With r2SCAN with spin–orbit coupling, we obtain for C14H8N2O8 (P-1) a r2SCAN band gap with spin-orbit coupling of 2.58 eV.
Calculations on BaPtSeO6 (P312) with r2SCAN with spin–orbit coupling yield a r2SCAN band gap with spin-orbit coupling of 2.33 eV.
Calculations on TiSn(BO3)2 (R-3) with r2SCAN with spin–orbit coupling yield a r2SCAN band gap with spin-orbit coupling of 2.18 eV.
With r2SCAN with spin–orbit coupling, we obtain for Pb4GeTe5 (I4) a r2SCAN band gap with spin-orbit coupling of 0.30 eV.
With r2SCAN with spin–orbit coupling, we obtain for orthorhombic silicon monophosphide a r2SCAN band gap with spin-orbit coupling of 1.44 eV. Experimentally, SiP (Cmc21) has a band gap of 1.71 eV.
With r2SCAN with spin–orbit coupling, we obtain for NaLiIn2I4 (P2/m) a r2SCAN band gap with spin-orbit coupling of 1.75 eV.
Calculations on CsCd2ScBr8 (C2/m) with r2SCAN with spin–orbit coupling yield a r2SCAN band gap with spin-orbit coupling of 2.51 eV.
With r2SCAN with spin–orbit coupling, we obtain for InTeSe (P21/c) a r2SCAN band gap with spin-orbit coupling of 1.04 eV.
With r2SCAN with spin–orbit coupling, we obtain for fluorosulphonic acid (HSO3F) (P2_12_12_1) a r2SCAN band gap with spin-orbit coupling of 7.11 eV.
With r2SCAN with spin–orbit coupling, we obtain for C3H9SBr (P21/m) a r2SCAN band gap with spin-orbit coupling of 4.50 eV.
Calculations on Rb2BO2(OH) (Pnma) with r2SCAN with spin–orbit coupling yield a r2SCAN band gap with spin-orbit coupling of 3.84 eV.
Calculations on C17H13ClO6 (P-1) with r2SCAN with spin–orbit coupling yield a r2SCAN band gap with spin-orbit coupling of 4.02 eV.